With HSE06+BSE, we obtain for orthorhombic Cd1 Cs1 F5 Rb2 in Immm, no. 71 ((100)-plane biaxial strain: -0.75%) an electron–hole binding energy of the lowest direct excitonic state of 1.296 eV, a photon energy of the first optically allowed exciton resonance of 5.539 eV and a refractive index at λ = 589 nm from the Bethe–Salpeter equation of 1.551.
With HSE06+BSE, we obtain for monoclinic Ca1 Cl4 Pb1 in C2/m, no. 12 an electron–hole binding energy of the lowest direct excitonic state of 0.598 eV, a photon energy of the first optically allowed exciton resonance of 4.070 eV and a refractive index at λ = 589 nm from the Bethe–Salpeter equation of 2.085.
Calculations on YScAl2O6 in Pmn21 with HSE06+BSE yield an electron–hole binding energy of the lowest direct excitonic state of 0.941 eV, a photon energy of the first optically allowed exciton resonance of 5.963 eV and a refractive index at λ = 589 nm from the Bethe–Salpeter equation of 2.047.
With HSE06+BSE, we obtain for scheelite-type YVO4 in I41/a (+2% uniaxial strain along [001], other dimensions held) an electron–hole binding energy of the lowest direct excitonic state of 1.063 eV, a photon energy of the first optically allowed exciton resonance of 3.730 eV and a refractive index at λ = 589 nm from the Bethe–Salpeter equation of 2.256. When unstrained YVO4 (I41/amd) is measured, the refractive index is 1.97 (at 800 nm).
Calculations on monoclinic strontium metatantalate in C2/m, no. 12 (same cell size and shape as CaTa2O6) with HSE06+BSE yield an electron–hole binding energy of the lowest direct excitonic state of 0.921 eV, a photon energy of the first optically allowed exciton resonance of 5.008 eV and a refractive index at λ = 589 nm from the Bethe–Salpeter equation of 2.051.
Calculations on pyrite-type GeN2 ((001)-plane biaxial strain: -0.5%) with G0W0+BSE yield an electron–hole binding energy of the lowest direct excitonic state of 0.286 eV and a refractive index at λ = 589 nm from the Bethe–Salpeter equation of 2.596.
With HSE06+BSE, we obtain for hexagonal silicon dioxide in P6322, no. 182 an electron–hole binding energy of the lowest direct excitonic state of 1.347 eV and a refractive index at λ = 589 nm from the Bethe–Salpeter equation of 1.513. Experimentally, SiO2 (amorphous) has a refractive index of 1.46 (infrared). Experimentally, SiO2 (α-quartz, P3121) has an exciton binding energy of 0.6 eV (single crystal, approximate, absorption edge minus first exciton peak).
With G0W0+BSE, we obtain for tetragonal Ag1 Cd1 O4 P1 in I-4, no. 82 an electron–hole binding energy of the lowest direct excitonic state of 0.898 eV and a refractive index at λ = 589 nm from the Bethe–Salpeter equation of 1.720.
Calculations on cubic YDS in Fd-3m, no. 227 with HSE06+BSE yield an electron–hole binding energy of the lowest direct excitonic state of 0.810 eV and a refractive index at λ = 589 nm from the Bethe–Salpeter equation of 1.995. Measurements on Y2Si2O7 (phase not stated) find a refractive index of 1.744 (at 589 nm, greatest principal value).
With HSE06+BSE, we obtain for monoclinic Cl1 Cs1 O3 in P21/m, no. 11 an electron–hole binding energy of the lowest direct excitonic state of 3.557 eV, a photon energy of the first optically allowed exciton resonance of 4.485 eV and a refractive index at λ = 589 nm from the Bethe–Salpeter equation of 1.607. As measured, Cl1 Cs1 O3 (R3m) has a refractive index of 1.508 (powder, at 589 nm, along c, grain immersion in white light).
With HSE06+BSE, we obtain for orthorhombic Ba2 F6 Pb1 in Immm, no. 71 ((010)-plane biaxial strain: +0.8%) an electron–hole binding energy of the lowest direct excitonic state of 1.468 eV, a photon energy of the first optically allowed exciton resonance of 5.169 eV and a refractive index at λ = 589 nm from the Bethe–Salpeter equation of 1.718.
With HSE06+BSE, we obtain for tetragonal Ba1 F4 Hg1 in P4/mmm, no. 123 an electron–hole binding energy of the lowest direct excitonic state of 1.357 eV, a R at 589 nm of 7.613 % and a refractive index at 589 nm of 1.762.
Calculations on triclinic C6H7FO3 in P1, no. 1 with HSE06+BSE yield an electron–hole binding energy of the lowest direct excitonic state of 2.480 eV, a photon energy of the first optically allowed exciton resonance of 5.890 eV and a refractive index at λ = 589 nm from the Bethe–Salpeter equation of 1.647.
With HSE06+BSE, we obtain for monoclinic C7H3F2As in P21/m, no. 11 an electron–hole binding energy of the lowest direct excitonic state of 1.645 eV and a photon energy of the first optically allowed exciton resonance of 2.153 eV.
Calculations on LuScO2S in P4mm (on the lattice of LaScO2S) with HSE06+BSE (remark: doubtful) yield an electron–hole binding energy of the lowest direct excitonic state of 0.376 eV and a refractive index at λ = 589 nm from the Bethe–Salpeter equation of 2.396.
With HSE06+BSE, we obtain for orthorhombic carbon disulphide in Pbcn, no. 60 (at 1.5 gigapascals) an electron–hole binding energy of the lowest direct excitonic state of 1.455 eV.